Experimental results

AlNi3 (Pm-3m, polycrystal, 1512 K): Partial molar enthalpy of mixing of Ni in slightly Al-poor Ni3Al with 25.1 at.% Pt replacing Ni (Ni-23.8Al-25.1Pt), at 1512 K, per mole of Ni relative to pure solid Ni; positive is endothermic | lab-measured | value 6.4 kJ/mol
AlPO4 (P3221, 298 K): Enthalpy of cristobalite-form AlPO4 (low cristobalite, C2221) minus that of berlinite (quartz form) at 298 K, per mole of AlPO4 (positive: cristobalite is less stable; uncertainty 1.2 kJ/mol) | lab-measured | value 6.1 kJ/mol
AlNi3 (Pm-3m, polycrystal, 1554 K): Partial molar enthalpy of mixing of Al in Al-rich γ'-(Ni,Pt)3Al with 9.8 at.% Pt replacing Ni (26.4 at.% Al) at 1554 K, per mole of Al, relative to pure liquid Al; negative is exothermic | lab-measured | value -146.5 kJ/mol
Ti (P63/mmc): Partial enthalpy of solution of Al in hcp Ti at infinite dilution, per mole of Al, relative to solid Al (negative is exothermic), extrapolated from EMF data for 2.2 to 12.4 at.% Al at 923 to 1061 K | lab-measured | value -130.8 kJ/mol
SrTiO3 (Pm-3m): Interaction parameter lambda of the enthalpy of mixing of BaxSr1-xTiO3 from SrTiO3 and BaTiO3, with mixing enthalpy = lambda x(1-x) per mole of formula units; positive means mixing is endothermic (uncertainty 3.8 kJ/mol) | lab-measured | value 8.5 kJ/mol
CeO2 (Fm-3m, powder): Partial molar enthalpy of oxygen incorporation (per mole of O atoms from O2 gas, filling vacancies and oxidising Pr3+ to Pr4+; negative is exothermic) in CeO2 with 20% of Ce replaced by Pr, at oxygen deficiency δ = 0.053 | lab-measured | value -103 kJ/mol
SiO2 (Cc, 298.15 K): Enthalpy of formation from the elements of SiO2 as alpha-quartz (P3221) at 298.15 K, against -907.5 kJ/mol for low tridymite in the same table; changing tridymite to alpha-quartz lowers the enthalpy by 3.2 kJ per mole of SiO2 | lab-measured | value -910.7 kJ/mol
SiO2 (P3221): Minus the zero-pressure energy of dissolving rutile TiO2 in quartz (dilute Ti on Si sites), per mole of TiO2: the temperature-independent value of RT ln X(TiO2) at rutile saturation, extrapolated to zero pressure from a fit to measured solubilities. The negative sign means that substitution costs energy, about 55 kJ/mol | lab-measured | value -55.287 kJ/mol
SiO2 (P63/mmc, 298 K): Enthalpy of alpha-cristobalite (P41212) minus that of alpha-quartz (P3221) at 298 K, per mole of SiO2; positive means cristobalite lies higher. This is the difference between the two product structures, not a value relative to P63/mmc tridymite | lab-measured | value 2.84 kJ/mol